Simulation summary

r²SCAN gives La5AgS8 (lanthanum silver sulfide) [I-4] a position of the strongest Raman peak of 241 1/cm, an area percentage of the strongest Raman peak of 18, a Raman scattering efficiency of the most intense mode of 290 ×10⁻⁹ per cm per sr, a total Raman scattering efficiency of 1600 ×10⁻⁹ per cm per sr and an average electronic dielectric constant of 7.36.
TM gives Ni replacing Si (NiSi) in chalcopyrite magnesium silicon phosphide (1 in 16) a net spin magnetic moment per cell of 1.996 μB and a max. atomic spin moment ms of 0.751 μB.
r²SCAN predicts that the Li-Pa-Pt compound LiPaPt6 [P4/mmm] has an interband part of Im ε(ω) at a photon energy of 0.5 eV of 45, an interband part of Im ε(ω) at a photon energy of 0.75 eV of 35, an interband part of Im ε(ω) at a photon energy of 1 eV of 21, an interband part of Im ε(ω) at a photon energy of 1.25 eV of 22, an interband part of Im ε(ω) at a photon energy of 1.5 eV of 31 and an interband part of Im ε(ω) at a photon energy of 2 eV of 23.
r²SCAN predicts that Au5Zn4Bi [P4/mmm] has an Au 5d PDOS at EF (states/eV/Au atom) of 0.053, a Zn 3d PDOS at EF (states/eV/Zn atom) of 0.005, a Bi 6s PDOS at EF (states/eV/Bi atom) of 0.025 and a Bi 6p PDOS at EF (states/eV/Bi atom) of 0.35.
r²SCAN+U+rVV10 gives Rb4MnBr6 (rubidium manganese bromide) [R-3c] a calculated direct gap Eg^dir of 4.27 eV.
r²SCAN+rVV10 predicts that LaGaTe2 (lanthanum gallium telluride) [P21/m] has a hole effective mass along b of 0.17 m₀, an effective hole mass along a direction tilted 4° from the normal to the a–b plane of 0.48 m₀ and a hole effective mass at 4° from the a axis of 0.83 m₀.
r²SCAN predicts that Cu2AlBSe4 [I-4] has a mean static relative permittivity εs of 9.5, an average polar optical phonon energy ħω_po of 43 meV and a mean energy of the phonon modes ⟨Eph⟩ of 28 meV.
r²SCAN+rVV10 gives Y2PdTe (yttrium palladium telluride) [Cmcm] a main component Vzz of the EFG tensor at Pd of -7.35 ×10²¹ V/m², a quadrupole asymmetry parameter for palladium of 0.17, an unsigned quadrupole coupling constant (QCC) of Pd of 117 MHz, a highest ν_NQR(Pd) of 35.0 MHz, a main component Vzz of the EFG tensor at Te of 4.49 ×10²¹ V/m² and a quadrupole asymmetry parameter for tellurium of 0.82.
PBEsol predicts that A15 Cr3Pt has a cell volume per atom of 12.3 A^3/atom. As measured, it has a volume of 13.08 Å³/atom (diffraction).
r²SCAN predicts that Mg4Pd2InGa [P-6m2] has a G-modulus of 34.5 GPa, a Young's modulus E of 90.1 GPa, a Poisson's ratio of 0.31, a mass per unit volume of 5.42 g cm⁻³, a K of 75.4 GPa and a universal elastic anisotropy index of 0.22.
HSE06 with spin–orbit coupling gives electron transport in orthorhombic silver aluminum oxide a Seebeck coefficient at room temperature and a carrier concentration of 1e+18 cm⁻³ of -373 μV K⁻¹, a Seebeck coefficient at room temperature and a carrier concentration of 1e+19 cm⁻³ of -186 μV K⁻¹ and a Seebeck coefficient at room temperature and a carrier concentration of 1e+20 cm⁻³ of -55 μV K⁻¹.
r²SCAN predicts that CoTaWO6 (cobalt tantalum tungsten oxide) [P42nm] has a TCW of -80 K.
r²SCAN gives NaLiPu2S4 [Cmcm] a cell volume per atom of 23.7 A^3/atom.
r²SCAN predicts that the Li-Au-Ni compound Li2Au2Ni [Pmmn] (2 + 2 superlattice) (remark: doubtful) has a magnetic moment per atom of 0.09 μB/atom.
r²SCAN+rVV10 with HSE06 band edges gives Al replacing Ge (AlGe) in TlLaGeSe4 [Pbca] (in the growth that favours it most) a defect formation energy E^f for a mid-gap Fermi level of 0.15 eV.
r²SCAN gives the Mg-Ag-In compound Mg3Ag4In [R-3m] a cell volume per atom of 18.4 A^3/atom.
r²SCAN gives CaNiSi3 [I4mm] an absorptive part ε2 of the interband dielectric function averaged from 800 to 2500 nm of 36.
DD-RSH-CAM with spin-orbit coupling gives SrAl2As2O7 [R32] a calculated electronic band gap of 7.39 eV.
r²SCAN+rVV10 with HSE06 band edges gives I41md NbAs (001) deposited on P-421m BaSe3 (001) (remark: this method failed a lab check: a barrier's change between two metals on one substrate) an n-type barrier height of 0.33 eV and a p-type barrier height of 1.53 eV.
r²SCAN gives the random-alloy phase of ScInSi2O7 [C2/m] an average first-neighbour Sc–O interatomic distance of 2.13 angstrom and an average first-neighbour In–O interatomic distance of 2.17 angstrom.
BEEF-vdW predicts that KLaTi2O6 (potassium lanthanum titanium oxide) [Imm2] has a calculated electronic band gap of 2.03 eV.
r²SCAN+rVV10 shifted to the HSE06 gap gives Cs2LaCeSe4 (cesium lanthanum cerium selenide) [P-3m1] an index of refraction at 589 nm for light polarized perpendicular to the c-axis of 2.16 and a refractive index along the c axis at 589 nm of 2.08.
r²SCAN+rVV10 gives Si0.66Ca0.34OxNy glass (N/(N+O) = 0.26) (remark: a learned potential made the glass) a dens. of 2.83 g cm⁻³.
r²SCAN+rVV10 predicts that Rb2Sc2HfS6 [C2/m] has a hole mass along the a-axis of 0.46 m₀, a hole effective mass along b of 0.48 m₀ and a mh* (⊥ ab plane) of 27 m₀.